Calculated properties

- monoclinic AsP2 (space group C2/m): r²SCAN+rVV10 elastic constant C46 -7.0 GPa
- Sb (space group Cmce): r²SCAN+rVV10 elastic constant C44 4.4 GPa, elastic constant C55 38.7 GPa, elastic constant C66 10.0 GPa
- orthorhombic Ir2CuB (space group Cmcm): r²SCAN (remark: metallic, and in good metals electrons carry most of the heat) K/G 2.65, longitudinal elastic wave velocity (v_l) 4.96 km/s, S-wave velocity V_S 2.49 km/s, average elastic wave velocity v_m 2.79 km/s, Debye temperature (Θ_D) 365 K, glass limit of κ_lat 1.1 W/mK
- orthorhombic Tb3ReB7 (space group Cmcm): r²SCAN unscreened intraband plasma energy 1.83 eV, smallest principal Drude plasma energy ħω_p 1.56 eV, energy of the lowest plasmon mode 18.76 eV, opaque-surface solar absorptance α_sol 57 %, luminous transmittance of a 10 nm thick film 32 %, width of the hyperbolic region 0.00 eV
- tetragonal Ca8MgN4 (space group I4/m): r²SCAN number of electrons outside the atoms per formula unit 0.22
- orthorhombic C6H4Cl2N2NiS (space group Pmma): r²SCAN+rVV10 first-order pressure coefficient of the electronic gap -94.1 meV/GPa, calculated V(dE_g/dV) 2.16 eV, calculated rate of change of the minimum vertical gap with the natural logarithm of volume 1.28 eV, relative change in magnetic moment per unit volumetric strain, (dM/M)/(dV/V) -0.05, B 22.9 GPa
- MnB (space group Cmcm), (010) surface: r²SCAN surface energy γ 2.29 J/m2
- tetragonal CdZnGe2As4 (space group I-4), (001) face, half a layer of CdGe termination above 2 As: r²SCAN mean surface excess energy per unit area 0.81 J/m2, mean tensile surface stress τ (in-plane average) 1.4 N/m
- monoclinic Ag3Sc(PO4)2 (space group C2/m), conduction electrons: HSE06 with spin–orbit coupling S (600 K, doping 1e+18 cm⁻³) -523 μV K⁻¹, S (600 K, doping 1e+19 cm⁻³) -327 μV K⁻¹, S (600 K, doping 1e+20 cm⁻³) -148 μV K⁻¹, S (600 K, doping 1e+21 cm⁻³) -39 μV K⁻¹
- Sr3As4O12Cl2 (space group P-3), (0001) surface: r²SCAN+rVV10 surface energy γ 0.08 J/m2
- cubic Li9NTe3 (space group Pm-3m): r²SCAN hole effective mass (harmonic mean over directions) 0.548 m_0
- tetragonal CaPt2In7 (space group I4/mmm): r²SCAN Ca 3d PDOS at E_F (states/eV/Ca atom) 0.55, Pt 5d PDOS at E_F (states/eV/Pt atom) 0.23, In 5s PDOS at E_F (states/eV/In atom) 0.073, In 5p PDOS at E_F (states/eV/In atom) 0.41
- tetragonal BaSrBiInO6 (space group P42/nnm): HSE calculated E_g (direct) 1.70 eV, bandgap calculated with spin–orbit coupling (SOC) 1.70 eV, calculated smallest same-k valence-to-conduction gap with SOC 1.70 eV
- hexagonal CaCu2Zn (space group P63/mmc): r²SCAN intraband plasma frequency 6.51 eV, rms band velocity at the Fermi level 8.57 ×10⁵ m/s, ρ_0λ product 10.6 ×10⁻¹⁶ Ω m², ħω_p,min 4.32 eV, largest principal plasma frequency 7.36 eV, figure of merit ρλ along the optimal transport axis 8.60 ×10⁻¹⁶ Ω m²
- rhombohedral CrSb3S8 (space group R-3m): r²SCAN+rVV10 saturation magnetization 0.085 T, P(E_F) -5 %
- Dy3WO6(BO3) (space group P63): r²SCAN Miller coefficient 0.014 pm/V
- MgYFe4 (space group F-43m): HSE elastic constant C44 58.11 GPa, maximum spin magnetic moment on a single atom 3.012 Bohr magnetons, Poisson's ratio (Hill) 0.247, v_L (polycrystal) 5.138 km/s, transverse elastic wave velocity in the polycrystal 2.977 km/s, Debye temperature from elastic constants 384.4 K
- monoclinic Tl3PaPu2Te6 (space group C2/m): r²SCAN+rVV10 largest sphere-integrated spin magnetic moment 5.22 Bohr magnetons
- a-Hf0.77Si0.23O1.33N0.44: r²SCAN+rVV10 (remark: a learned potential made the glass) electronic dielectric constant 4.59, zero-frequency dielectric constant 18.2
- rhombohedral ordered Ga0.4Al0.6N (space group R3m), neutral native N interstitial, 40-atom simulation cell: r²SCAN+D3(BJ)-ATM calculated largest eigenvalue gap in the neighborhood of the Fermi level 1.372 eV, calculated gap between the highest occupied and lowest unoccupied levels 1.372 eV; vs measured: Ga0.4Al0.6N (alloy, wurtzite, P63mc): band gap = 4.72 eV (film, 295 K, optical transmission)
- monoclinic AgIrCl6 (space group C2): r²SCAN+rVV10 net magnetic moment μ 0.00 μB/atom
- orthorhombic Sc6FeRu5 (space group Immm): r²SCAN Sc 3d PDOS at E_F (states/eV/Sc atom) 0.46, Fe 3d PDOS at E_F (states/eV/Fe atom) 0.68, Ru 4d PDOS at E_F (states/eV/Ru atom) 0.37
- monoclinic Be2(BO3)(OH)·H2O (space group Cc): r²SCAN+rVV10 average Bader charge of Be 1.76 e, average Bader charge of H 0.64 e, average Bader charge of B 2.43 e, average Bader charge of O -1.57 e
- TiRhCu (space group C2/c): GGA-PBEsol lowest ω_opt(Γ) (< 0 if imaginary) 67.21 cm⁻¹